CrTe2 in C2/m / rev-vdW-DF2 / magnetic moment: 0.8 μB per atom; vs measured: CrTe2 (P-3m1): saturation moment per atom = 0.5667 μB
Au$_2$In$_8$Ir$_3$ in Cmmm, No. 65 / r2SCAN meta-GGA / states at the Fermi level per eV per atom of its element (Ir 5d): 0.37 / states at the Fermi level per eV per atom of its element (Au 5d): 0.079 / states at the Fermi level per eV per atom of its element (In 5s): 0.069 / states at the Fermi level per eV per atom of its element (In 5p): 0.21